Calculated properties

Calculations on Sc3HfZr4N8 in R-3m with r2SCAN yield a compression modulus of 246 GPa.

With r²SCAN+rVV10, we obtain for interstitial Ag in SnSeS in Pnma (remark: may include the filling of a band) a binding energy of a single interstitial Ag atom of -0.47 eV.

With r²SCAN+rVV10, we obtain for MnNb2O6 in P4_2/mnm (remark: doubtful) a m_e* of 1.27 m0.

With r²SCAN+U, we obtain for RbLiNpBr6 in P-31c a Np spin moment magnitude (with SOC) of 2.84 Bohr magnetons and a total spin magnetic moment with spin-orbit coupling of 2.88 μB per formula unit.

Calculations on SrCu9Ga4 in I4/mcm with r2SCAN yield a volume-specific absorption cross-section σ_abs/V of a small sphere in H₂O (400–700 nm) of 20 μm²/μm³ and a volume-specific absorption cross-section σ_abs/V of a small sphere in H₂O (700–1350 nm) of 4.0 μm²/μm³.

Calculations on MnC4N6 in P42/mnm with r2SCAN yield a density of states effective mass for electrons of 4.4 m0, a N_c at room temperature of 2.3e+20 per cm³, an energy separation to the next conduction band of the same spin of 0.04 eV, a m_h* of 8.3 m0, a density of states effective mass of holes of 14 m0 and a valence band effective density of states N_v at room temperature of 1.4e+21 per cm³.

Calculations on Sc3O2N in Immm with r2SCAN yield an average volume of scandium atoms by Bader partitioning of 9.3 Å³, an average volume of oxygen atoms by Bader partitioning of 12.5 Å³ and an average volume of nitrogen atoms by Bader partitioning of 13.9 Å³.

With r²SCAN+rVV10 with HSE06 band edges, we obtain for Br on Se's site in Ga7Se10 in R32 (site 9d at 0.59 0 0) (remark: further charges may be stable) an emission FWHM at room temperature for hole capture in charge state -1 of 0.44 eV.

With r2SCAN, we obtain for Sc6In2BO in Fm-3m a distance between the nearest scandium and oxygen atoms of 2.26 Å, a distance between the nearest scandium and boron atoms of 2.29 Å and a distance between the nearest scandium and indium atoms of 3.22 Å.

In experiments on Si2ON2 (Cmc21), the volume is 11.76 Å³/atom (diffraction). Calculations on sinoite (Si2ON2) with vdW-DF3-opt2 yield a volume per atom of 11.9 Å³ per atom.

Calculations on VPt2S4Te2 in C2/m with r²SCAN+rVV10 (remark: doubtful) yield a degree of spin polarisation around E_F of 57.02 %.

Calculations on Ba3MgRu2O9 in P6_3/mmc with HSE06 yield a calculated energy band gap of 2.68 eV.

Calculations on Ti2SnC in R-3m with r2SCAN yield a distance between the nearest titanium and carbon atoms of 2.13 Å and a distance between the nearest titanium and tin atoms of 2.99 Å.

With r2SCAN, we obtain for Rb3H3As2O8 in P1 an electron effective mass m_e* at 10° from c of 0.49 m0, an effective electron mass at 14° to the b* axis of 0.51 m0 and an electron m* at 13° relative to the a axis of 0.53 m0.

Calculations on Sr3Hf2TiO9 in P-3m1 with HSE06 yield a calculated energy band gap of 4.34 eV.

With r2SCAN, we obtain for Co5NiIn2 in I4/mmm a net magnetization of 0.98 Bohr magnetons per atom.